Formula & Symmetry & Case & Theory & Remark & Result & observed \\
\hline
Ca3Sc2(SeO3)6 & R-3c & T = 600 K & r²SCAN & - & median heat-carrier MFP 11 nm; median group speed of heat-conducting phonon modes 2.5 km s⁻¹; median phonon scattering time for heat-carrying modes 3.1 ps & - \\
Nb3Mo3B4 & Amm2 & - & r²SCAN & - & unscreened plasma energy of the conduction electrons 4.24 eV; minimum unscreened plasma energy over polarizations 3.96 eV; energy of the lowest plasmon mode 23.75 eV; solar energy absorption of an opaque layer 41 %; light transmittance τv of a 10 nm layer 16 %; energy width ΔE of the hyperbolic window 0.00 eV & - \\
Tb2SeS & R3m & - & r²SCAN & - & λ⟨ω²⟩ (r2SCAN) 41 meV²; Allen-Dynes logarithmic average frequency ωln calculated with the r2SCAN functional 15.2 meV & - \\
Ba3Sn9Bi2 & Immm & - & r²SCAN & - & Bi 6s orbital occupancy per atom 1.9; normalized first moment of the occupied Bi 6s projected density of states about EF -10.84 eV; Bi 6p orbital occupancy per atom 3.4; normalized first moment of the occupied Bi 6p projected density of states about EF -2.43 eV & - \\
Pr(HCO2)3 & R3m & - & r²SCAN & - & B/G 2.55; speed of sound (longitudinal) 6.01 km s⁻¹; sound velocity vT (shear mode) 3.05 km s⁻¹; average sound velocity 3.42 km s⁻¹; Debye temperature 467 K; minimal lattice thermal conductivity (k_min) 1.4 W m⁻¹ K⁻¹ & - \\
cubic SrHg(111)/hexagonal Pt2B(0001) interface & - & - & r²SCAN+rVV10 & - & work of separation 2.45 J/m2; d_min (film–substrate) 2.82 Å; contact potential difference V_CPD -2.44 eV & - \\
C23H28N2O5 & C2 & - & r²SCAN+rVV10 shifted to the HSE06 gap & - & direct absorption onset at α = 1 μm⁻¹ 5.22 eV; theoretical E_onset − Eg 0.41 eV; direct absorption onset at α = 10 μm⁻¹ 5.35 eV; absorption coefficient at 589 nm from direct transitions 0.00 per μm; ideal solar cell efficiency for a 0.5 μm thick absorber with direct absorption only 0.0 % & - \\
CoSn2F11 & Ibam & - & r²SCAN+U & - & magnitude of ms(Co) with SOC 3.11 μ_B & - \\
SrLaCuS3 & Cmcm & - & HSE06 & - & theoretical Eg^dir 2.56 eV; theoretical band gap including spin-orbit coupling 2.31 eV & SrLaCuS3 (alloy, Pnma): band gap = 1.86 eV (diffuse reflectance) \\
Zr2RuGa8 & P4/mmm & neutral Ru antisite on the Zr site, supercell size: 44 atoms & GGA-PBEsol & - & electronic density of states near the Fermi level (within about 0.4 eV) 0.407 states/eV per atom & - \\
C14H40N6O16 & P-1 & - & r²SCAN+rVV10 & - & average volume per atom 8.0 Å³/atom & - \\
VCrNi8 & P4/m & - & PBEsol+DMFT & - & maximum PM-phase persistent d-shell moment 1.000 μ_B; instantaneous d-shell moment (maximum over sites) 2.348 μ_B; quasiparticle mass enhancement 1.662 & - \\
Pt3Bi2 & Ibam & - & r²SCAN & - & ε1 at 633 nm -4.0; Im(ε) at 633 nm 19 & - \\
ScMgCo4B4 & P4/mmm & - & r²SCAN & - & bare plasma frequency ωpl 3.54 eV; root-mean-square Fermi velocity 3.14 ×10⁵ m/s; product of electrical resistivity ρ and carrier mean free path λ 13.7 ×10⁻¹⁶ Ω m²; min. plasma freq. 3.48 eV; maximum plasma frequency 3.65 eV; best-axis ρλ 13.2 ×10⁻¹⁶ Ω m² & - \\
Sr3Bi2Se6 & R-3m & - & r²SCAN+rVV10 & without LO-TO splitting & highest phonon wavenumber at q = 0 (without LO–TO splitting) 203 cm-1 & - \\
Tl2Ge2O7 & P41212 & (102) surface & r²SCAN & - & E_surf 0.91 J/m2 & - \\